DFT (r2SCAN) gives VRh3Zn2 [P4/mmm] an imaginary part of the interband dielectric function at 0.5 eV of 66, an imaginary part of the interband dielectric function at 0.75 eV of 45, an imaginary part of the interband dielectric function at 1 eV of 39, an imaginary part of the interband dielectric function at 1.25 eV of 32, an imaginary part of the interband dielectric function at 1.5 eV of 28 and an imaginary part of the interband dielectric function at 2 eV of 29.
r²SCAN+rVV10 predicts that Ba3LaScS6 [R-3c] has a one-dimensional rms displacement of Ba atoms at 0 K of 0.039 Å, a one-dimensional rms displacement of La atoms at 0 K of 0.036 Å, a one-dimensional rms displacement of Sc atoms at 0 K of 0.046 Å and a one-dimensional rms displacement of S atoms at 0 K of 0.054 Å.
DFT (r2SCAN) gives Mg5TiO4(BO3)2 [Pmc21] an E_form of -2.94 eV atom⁻¹.
DFT (r2SCAN) gives a neutral Se vacancy in Y4SiSe3 [I4/mmm] (Wyck. 2b, frac. coords. 0 0 0.5, Se-rich environment) an energy of formation of 4.52 eV.
DFT-PBEsol gives a (100) slab of MgAuZn2 [I4/mmm] (thickness t = 6.0 Å) a surface energy per unit area of 1.14 J/m^2.
hybrid DFT (HSE06) predicts that a neutral Cl vacancy in a sheet of cobalt(III) chloride (32-atom simulation cell) (remark: doubtful) has a calculated width of the largest electronic gap close to E_F of 0.923 eV.
HSE12s predicts that PtZn3 [Pmm2] has a B_0 of 128 GPa.
HISS predicts that rock-salt CdS [Fm-3m] (+1% biaxial strain in the (110) plane) has a calculated E_g (direct) of 3.336 eV, a strain-induced change in total energy of 1.832 meV/atom and a ⟨σ_∥⟩ (tension positive) of 1.452 GPa. In the lab, unstrained CdS (greenockite, P63mc) shows a band gap of 2.4 eV.
DFT (r2SCAN) gives Cs2RbOsO4 [C2] an electron m* at 5° relative to the a axis of 1.4 m_e, an effective electron mass at 5° to the ab-plane normal of 2.9 m_e and an electron m* (∥ b) of 3.8 m_e.
hybrid DFT (HSE06) predicts that KSb [P21/c] has a calculated direct gap E_g^dir of 1.25 eV and a calculated energy gap including spin-orbit interaction of 1.18 eV. As measured, it has a band gap of 0.9 eV.
r²SCAN+U gives MgCm2VO6 [C2/m] an electron effective mass for density of states calculations of 3.5 m_e, a 300 K effective density of conduction-band states N_C of 1.6e+20 per cm³, a CB1–CB2 separation within the CBM spin channel of 0.21 eV, a separation between E_c↑ and E_c↓ of 0.73 eV, a valence-band hole effective mass of 4.2 m_e and a DOS effective mass m*_DOS (holes) of 5.5 m_e.
r²SCAN+rVV10 predicts that CuHfSnO5 [P3m1] has an atomic volume of 12.5 Å³/atom.
r²SCAN+D3(BJ)-ATM predicts that Zn incorporated on the Ga sublattice in TiMo2GaC2 [P63/mmc] (1/8 substitution) has a density of states N(E) averaged over approximately E_F ± 0.4 eV of 0.395 states/eV per atom.
DFT-PBEsol gives strontium zinc oxide [R-3m] a lowest zone-center optical phonon frequency (negative if imaginary) of 117.6 cm-1.
r²SCAN and r²SCAN+rVV10 gives InSbSe [Cm] (remark: signs depend on the cell's orientation) a r33^el of -2.14 pm/V, a r11^el of 0.06 pm/V, a r13^el of -1.39 pm/V, a r31^el of -1.00 pm/V, a r51^el of -1.50 pm/V and a r53^el of -0.92 pm/V.
r²SCAN+U+rVV10 gives K4MnRu4(CO3)8·8H2O [P-1] an elastic constant C11 of 35.0 GPa, an elastic constant C12 of 25.5 GPa, an elastic constant C13 of 23.2 GPa, an elastic constant C22 of 49.3 GPa, an elastic constant C23 of 33.2 GPa and an elastic constant C33 of 73.1 GPa.
GAM gives Hf2MnFeIr2Al2 [P-4m2] a density of states N(E) averaged over approximately E_F ± 0.4 eV of 0.835 states/eV per atom, a spin polarization near the Fermi level of -26.13 % and a maximum site-projected spin moment of 3.610 μB.
DFT (r2SCAN) predicts that Sr2Ag(AsO4)2 [C2/m] has a net spin moment of 0.00 μB/atom.
DFT (r2SCAN) predicts that Cu2ZnSnS4 [Pmn21] has a B_0 of 76 GPa. In the lab, Cu2ZnSnS4 (ordered kesterite, I-4) shows a bulk modulus of 74 GPa (300 K, high-pressure powder XRD).
DFT (r2SCAN) predicts that Dy6Co2Ga [Immm] has a B_0 of 57 GPa.
DFT (r2SCAN) predicts that Pd3InO6 [Cmmm] has a ρ × λ (worst axis) of 85.4 ×10⁻¹⁶ Ω m².
r²SCAN+rVV10 predicts that Cd4TeSeS2 [I-42m] has a principal component of the electric field gradient at the sulfur site of -2.56 ×10²¹ V/m², a (V_xx − V_yy)/V_zz at the S site of 0.00, a magnitude of e²qQ/h at the S site of 4.29 MHz and a highest nuclear quadrupole resonance frequency of sulfur of 2.15 MHz.
DFT (r2SCAN) gives Y6PdAg5 [Cmmm] an elastic constant C44 of 32.7 GPa, an elastic constant C55 of 32.4 GPa and an elastic constant C66 of 26.4 GPa.
r²SCAN+D3(BJ)-ATM gives magnesium orthotitanate [P-3m1] (+4.5% [1-100]/[0001] shear strain) a lowest zone-center optical phonon frequency (negative if imaginary) of 94.66 cm-1, an orientationally averaged electronic relative permittivity ε_r,∞ of 3.297 and a direction-averaged n(0) of 1.816. Measurements on unstrained Mg2TiO4 (cubic, Fd-3m) find a refractive index of 1.959 (at 589 nm).
DFT (r2SCAN) predicts that a neutral N vacancy in Ba3WN4 [Pbca] (N-rich chemical potential, lattice site 8c, frac. coords. [0.07, 0.02, 0.35]) has an energy of formation of 3.12 eV.
DFT (r2SCAN) predicts that NaCaFeH6 [F-43m] has an E_form of -0.35 eV atom⁻¹.
DFT (r2SCAN) predicts that ZnAu2(SO4)4 [Fdd2] has an electron occupation of the 3d subshell per zinc atom of 10, a band center ε_3d − E_VBM of occupied Zn states of -3.95 eV, an electron occupation of the 5d subshell per gold atom of 8.9, a band center ε_5d − E_VBM of occupied Au states of -3.33 eV, an electron occupation of the 3p subshell per sulfur atom of 1.2 and a band center ε_3p − E_VBM of occupied S states of -6.27 eV.
hybrid DFT (HSE06) predicts that tetragonal perovskite Bi2ZnVO6 has a highest V on-site moment magnitude within atom-centered spheres of 0.71 μB.
AM05 gives Al4SbBi3 [P-43m] a B_0 of 44 GPa.
DFT (r2SCAN) gives ScVB3 [Cmcm] a plasma frequency of 3.95 eV, a √⟨v_F²⟩ of 3.94 ×10⁵ m/s, a product of resistivity and mean free path of 13.5 ×10⁻¹⁶ Ω m², a lowest Drude plasma frequency of 3.11 eV, a largest principal plasma frequency of 5.08 eV and a ρλ product along the best axis of 8.03 ×10⁻¹⁶ Ω m².
DFT (r2SCAN) predicts that La6InSb [P4/mmm] has a hyperbolic bandwidth of 0.00 eV and an absorptive part ε_2 of the interband dielectric function averaged from 800 to 2500 nm of 48.
r²SCAN+rVV10 gives non-crystalline Li2O/Nb2O5-doped TeO2 (15 mol% Li2O and 5 mol% Nb2O5) (remark: a learned potential made the glass; this method failed its lab check; its conductivities tend to be low) an AF thermal conductivity at 600 K of 0.631 W m⁻¹ K⁻¹.